Computed values

With r2SCAN meta-GGA, we obtain for FeN2Zr4 [Cmcm] (remark: metallic, and in good metals electrons carry most of the heat) a bulk/shear modulus ratio of 1.60, a P-wave velocity VP of 6.74 km s⁻¹, a transverse elastic wave velocity vt of 3.93 km s⁻¹, a Debye sound velocity vD of 4.36 km s⁻¹, a Debye temperature of 525 K and a κph,min of 1.3 W/m·K.
With r2SCAN meta-GGA, we obtain for AgC2K [P4/mmm] an energy above the convex hull of 346 meV/atom, an atomization energy per atom of 4.42 eV/atom and a ρ_calc of 2.97 g/cm³.
With GFN1-xTB (tight binding), we obtain for Ga4InP5 [R3m] a frequency of the lowest Γ-point optical mode (negative values denote imaginary frequencies) of 42.81 cm-1.
Calculations on Ca2YW2O8(AsO4) [I41/a] with HSE06 hybrid DFT yield an ε∞ of 3.56, an index of refraction (n) of 1.89, a birefringence Δn of 0.020, an optical reflectivity at photon energies below Eg of 0.094 and an electronic dipole polarizability of 24.7 Å³ per formula unit. In the lab, Ca2YW2O8(AsO4) (I41/a) shows a refractive index of 1.92 (paraniite-(Y), single crystal, at 589 nm, along c).
With r2SCAN meta-GGA, we obtain for Sc4Mn4Si7 [I4/mmm] a total magnetic moment per atom of 0.0 μB per atom.
With r2SCAN meta-GGA, we obtain for GaNSc2 [R-3m] a Sc 3d projected DOS at the Fermi level (states/eV per Sc atom) of 0.69, a Ga 4s projected DOS at the Fermi level (states/eV per Ga atom) of 0.028, a Ga 4p projected DOS at the Fermi level (states/eV per Ga atom) of 0.34 and a N 2p projected DOS at the Fermi level (states/eV per N atom) of 0.036.
Calculations on PtRhZn4 [C2/m] with r2SCAN meta-GGA yield a K0 of 159 GPa.
Calculations on MgMnO12P4 [C2/c] with r2SCAN+U yield a mean phonon frequency ⟨ω⟩ for Mg atoms of 304 cm-1, a mean phonon frequency ⟨ω⟩ for Mn atoms of 200 cm-1, a mean phonon frequency ⟨ω⟩ for P atoms of 643 cm-1 and a mean phonon frequency ⟨ω⟩ for O atoms of 531 cm-1.
With PET-MAD-S 1.6+D3(BJ) (machine-learned potential), we obtain for O6RaSb2 [P-31m] a volume of 16 A^3/atom.
Calculations on electrons in AuBiNa2 [Cmcm] with r2SCAN + spin-orbit coupling (remark: The undoped crystal's own electrons and holes change the coefficient by 10 μV/K or more up to 10¹⁸ per cm³ at 300 K, up to 10¹⁹ at 600 K and up to 10²⁰ at 900 K, and the second set's often at heavier doping and lower temperature too. Those values hang on the gap, and on giving electrons and holes the same relaxation time. r2SCAN usually makes a gap too narrow. HSE06 gives these bands a gap of 0.39 eV) yield a 300 K Seebeck coefficient when doped to 1e+18 carriers per cubic centimeter of -418 μV K⁻¹, a 300 K Seebeck coefficient when doped to 1e+19 carriers per cubic centimeter of -241 μV K⁻¹, a 300 K Seebeck coefficient when doped to 1e+20 carriers per cubic centimeter of -82 μV K⁻¹ and a 300 K Seebeck coefficient when doped to 1e+21 carriers per cubic centimeter of -32 μV K⁻¹.
Calculations on the Ge7Y3(110) surface [Cmmm] (outermost layer Ge, subsurface Y, Ge, Y, Ge and Y) with r2SCAN meta-GGA yield a workfunction of 3.8 eV.
Calculations on As on Se's site in Rb3GePSe7 [P-1] (site 2i at 0.04 0.93 0.69, in the growth that favours it most) with r2SCAN+rVV10 with HSE06 band edges yield a formation energy for EF in the middle of the band gap of 1.02 eV.
Calculations on half-Heusler NiSbY (-3.6% biaxial strain in the (001) plane) with DFT (PBEsol) yield a volume of 19 A^3/atom. In the lab, unstrained NiSbY (F-43m) shows a volume of 20.96 Å³/atom (diffraction).
With r2SCAN+rVV10, we obtain for orthorhombic ZrTe5 (010) on a hexagonal Ti2AlC (0001) substrate a work of interfacial separation of 2.50 J m⁻², a shortest nearest-neighbor distance across the interface of 2.60 Å and a work function difference (ZrTe5 minus Ti2AlC) of -0.242 eV.
With DFT (PBEsol), we obtain for B4HfY [P6/mmm] (2 + 2 superlattice) a volume of 11 A^3/atom.
Calculations on AgAlNiTi [F-43m] with HSE06 hybrid DFT yield a theoretical Eg of 0.0 eV.
With SOGGA, we obtain for Li2Zn3 [P-3m1] an electronic DOS in a window of about ±0.2 eV centered on the Fermi energy of 0.378 states/eV per atom.
With r2SCAN+rVV10, we obtain for BaSb [P-62m] a theoretical smallest direct gap of 0.81 eV and a theoretical band gap with SOC of 0.26 eV.
With PBEsol0, we obtain for InGa3As4 [P-43m] a theoretical Eg of 1.7 eV. In experiments on In0.25Ga0.75As (alloy, F-43m), the band gap is 1.18 eV (film, strained on GaAs, optical measurement).
With HSE06 hybrid DFT, we obtain for Ag2TeSe3 [Cc] a theoretical Eg of 0.2 eV.
Calculations on a Bi_As center in cubic gallium(III) arsenide (in the growth that favours it most) with r2SCAN with HSE06 band edges yield an E_form at the VBM (q = +2) of 0.96 eV, an E_form at the VBM (q = +1) of 0.61 eV and an E_form at the VBM (q = 0) of 0.55 eV.
Calculations on Ge4Se3Te [Pmn21] with an independent-particle absorption spectrum (r2SCAN+rVV10, shifted to HSE06's gap) yield a theoretical energy of the absorption threshold above the fundamental gap of 0.10 eV, a refractive-index anisotropy at 589 nm of 1.102 and a n(589 nm) of 5.05.
Calculations on Cr3Mn2V3 [Pmmm] with r2SCAN meta-GGA (remark: metallic, and in good metals electrons carry most of the heat) yield a bulk/shear modulus ratio of 1.17, a P-wave velocity VP of 5.72 km s⁻¹, a transverse elastic wave velocity vt of 3.62 km s⁻¹, a Debye sound velocity vD of 3.98 km s⁻¹, a Debye temperature of 504 K and a κph,min of 1.3 W/m·K.
With r2SCAN+rVV10, we obtain for Na2Bi2PaSe6 [C2/m] a ΔHf of -1.1 eV/atom.
Calculations on CrMn3Nb2 [R-3m] with r2SCAN + spin-orbit coupling yield a Cr orbital moment for magnetization along the c axis of -0.021 μ_B.
Calculations on Sn on Ga's site next to a vacancy of Zn in InGaZnO4 [P2/m] (an ordered alloy) with HSE06 hybrid DFT yield a metastable (+/0) thermodynamic transition level above the valence band edge of 1.00 eV, a metastable (+/0) thermodynamic transition level below the conduction band edge of 1.98 eV, a metastable (0/-) thermodynamic transition level above the valence band edge of 0.86 eV and a metastable (0/-) thermodynamic transition level below the conduction band edge of 2.13 eV.
With r2SCAN+rVV10, we obtain for OsSe2Br12 [C2/m] a largest on-site spin moment (sphere-integrated) of 1.22 μ_B.
Calculations on CaGe4Ni6 [P-6m2] with r2SCAN meta-GGA yield a principal component of the electric field gradient at the calcium site of -1.17 ×10²¹ V/m², an EFG asymmetry parameter η at the Ca site of 0.00, an abs(CQ) for Ca of 1.16 MHz and a highest zero-field quadrupole resonance frequency of the Ca nuclei of 0.248 MHz.
With HSE06 hybrid DFT, we obtain for Mg3Y6Al2In [Immm] an electronic DOS in a window of about ±0.4 eV centered on the Fermi energy of 0.467 states/eV per atom, a G_VRH of 39.26 GPa, an E_VRH of 95.62 GPa, a highest Γ-point phonon frequency of the simulation cell of 255.8 cm-1, an alloy formation enthalpy from the Fm-3m parent compounds MgY2Al and MgY2In of -1.671 meV/atom and a Poisson's ratio νH in the Hill approximation of 0.218.
Calculations on As5Ba8Cl [I-4] with r2SCAN + spin-orbit coupling yield a valence-band spin-orbit splitting ΔSO of 0.23 eV, a valence-band spin splitting of 43 meV, a valence-band spin-splitting coefficient α of 0.29 eV Å and an energy separation of the spin-split conduction bands of 0.00 meV.
With BEEF-vdW, we obtain for Pt3S5Te [Cm] (+1.5% uniaxial strain along [010]) (remark: doubtful: it relaxed to a cell whose proportions differ from the given one's by over 8%) an energy relative to the unstrained structure of 1.834 meV/atom and a σ_uniaxial (tensile > 0) of 1.742 GPa.
Calculations on Ag3La2Sn4Zn [P-4m2] with r2SCAN meta-GGA yield an unscreened Drude plasma frequency ħω_p of 3.90 eV, a smallest principal value of unscreened ħω_p of 1.73 eV, a lowest bulk plasmon energy of 12.32 eV, an αs (opaque sample) of 42 %, a daylight transmittance of a 10 nm film of 21 % and a width of the energy range where the principal components of Re ε differ in sign of 0.00 eV.